First-principles data

Within PBEsol, harmonic, TaNbSn (Cmcm) (element: Sn) is found to have a ratio of upper to lower edge frequency of the lowest phonon band gap (PBEsol, 1 if no gap) of 1, a PBEsol zero-point energy of 28.0 meV per atom, a S_vib (298 K, PBEsol) of 104.4 J/(mol K), a Sn-projected mean phonon frequency from PBEsol of 146 cm⁻¹, a mean force constant of Sn (PBEsol) of 162 N/m and a PBEsol rms displacement of Sn along one axis at 0 K of 0.033 Å. AlB2-type ScB2 (P6/mmm) (at 15 GPa) was studied in PET-OMAD-S (machine-learned potential), where its lowest ω_opt(Γ) (< 0 if imaginary) equals 465.2 cm⁻¹, its mean coefficient of linear thermal expansion at room temperature equals 5.856 ppm/°C, its in-plane (⊥ c) coefficient of linear thermal expansion at room temperature equals 4.084 ppm/°C, its linear expansion coefficient α∥c at room temperature equals 9.401 ppm/°C, its Grüneisen coefficient at a temperature of 300 K equals 1.471 and its molar heat capacity at constant pressure and 300 K equals 46.02 J/(mol K). Experimentally, ScB2 (P6/mmm) at ambient pressure has a linear thermal expansion coefficient of 7.1 10⁻⁶/K (293 to 873 K, average over directions) and a linear thermal expansion coefficient of 4.9 10⁻⁶/K (along c, 303 to 1373 K). KF (Fm-3m) (at 10 GPa) was studied in PET-OMAD-S (machine-learned potential), where its mean coefficient of linear thermal expansion at room temperature equals 15.50 ppm/°C, its Grüneisen coefficient at a temperature of 300 K equals 1.488, its molar heat capacity at constant pressure and 300 K equals 46.18 J/(mol K) and its third-law entropy at 298.15 K equals 55.40 J/(mol K). In the lab, KF (Fm-3m) at ambient pressure shows a Grüneisen parameter of 1.45 (298.15 K, thermodynamic), a heat capacity of 48.96 J/(mol K) (300 K) and a standard entropy of 66.57 J/(mol K) (298 K). In the lab, KF (cubic, Fm-3m) at ambient pressure shows a linear thermal expansion coefficient of 31.4 10⁻⁶/K. Ta3NTe3 (P63/m) (element: Te) was studied in r2SCAN, harmonic, where its upper bound over lower bound of the lowest forbidden phonon frequency range (DFT-r2SCAN, 1 if there is none) equals 1.13, its ZPVE (r²SCAN) equals 29.8 meV per atom, its r2SCAN phonon entropy Sph(298 K) equals 250.6 J/(mol K), its Te phonon band center from r2SCAN equals 142 cm⁻¹, its mean force constant of Te (r2SCAN) equals 169 N/m and its single-axis r.m.s. atomic displacement √⟨u²⟩ of Te at T = 0 K (r2SCAN meta-GGA) equals 0.0332 Å. Within a learned potential, harmonic, on a structure that the potential relaxed and DFT didn't, KBSe2 (C2/c) (element: K) is found to have an ω_upper/ω_lower of the lowest phonon gap (MLIP, 1 if none) of 2.12, a zero-point energy from a machine-learned potential of 44.5 meV per atom, a MLIP vibrational entropy S_vib at 298 K of 133.6 J/(mol K) and a MLIP-predicted mean potassium phonon frequency of 96 cm⁻¹. Within PBEsol, harmonic, at constant volume, Li4(O2)F3 (R-3m) is found to have a constant-volume heat capacity at 298 K (PBEsol, harmonic approximation) of 180.0 J/(mol K). Within GGA-PBEsol, C15 ScNi2 is found to have a lowest ω_opt(Γ) (< 0 if imaginary) of 110.9 cm⁻¹, a mean coefficient of linear thermal expansion at room temperature of 10.88 ppm/°C, a Grüneisen coefficient at a temperature of 300 K of 1.728, a molar heat capacity at constant pressure and 300 K of 72.06 J/(mol K) and a third-law entropy at 298.15 K of 89.55 J/(mol K). NaSnP (R3m) was studied in r2SCAN+rVV10, harmonic, where its upper bound over lower bound of the lowest forbidden phonon frequency range (DFT-r2SCAN, 1 if there is none) equals 1.38, its ZPVE (r²SCAN) equals 30.3 meV per atom, its r2SCAN phonon entropy Sph(298 K) equals 109.2 J/(mol K) and its r2SCAN harmonic phonon heat capacity at 298 K equals 70.2 J/(mol K). Within GGA-PBEsol, rock salt CaO is found to have a mean coefficient of linear thermal expansion at room temperature of 11.92 ppm/°C, a Grüneisen coefficient at a temperature of 300 K of 1.606, a molar heat capacity at constant pressure and 300 K of 42.90 J/(mol K) and a third-law entropy at 298.15 K of 40.24 J/(mol K). Experiment gives CaO (Fm-3m) a linear thermal expansion coefficient of 13.12 10⁻⁶/K (298 to 1273 K), a Grüneisen parameter of 1.35 (300 K), a heat capacity of 42.8 J/(mol K) and a standard entropy of 38.1 J/(mol K) (lime, 298.15 K). LiBeAs (P4/nmm) was studied in r2SCAN, harmonic, at constant volume, where its r2SCAN harmonic phonon heat capacity at 298 K equals 63.3 J/(mol K). Within PET-MAD, harmonic (on a structure that the potential relaxed and DFT didn't), Ba2ThP2S (P-3m1) is found to have an ω_upper/ω_lower of the lowest phonon gap (MLIP, 1 if none) of 1.23, a zero-point energy from a machine-learned potential of 26.3 meV per atom, a MLIP vibrational entropy S_vib at 298 K of 229.2 J/(mol K) and a harmonic phonon heat capacity at 298 K calculated with a machine-learned potential of 142.8 J/(mol K). RbYS2 (R-3m) was studied in GGA-PBEsol, where its lowest ω_opt(Γ) (< 0 if imaginary) equals 78.01 cm⁻¹, its mean coefficient of linear thermal expansion at room temperature equals 14.39 ppm/°C, its in-plane (⊥ c) coefficient of linear thermal expansion at room temperature equals 11.90 ppm/°C, its linear expansion coefficient α∥c at room temperature equals 19.36 ppm/°C, its Grüneisen coefficient at a temperature of 300 K equals 1.362 and its molar heat capacity at constant pressure and 300 K equals 95.60 J/(mol K).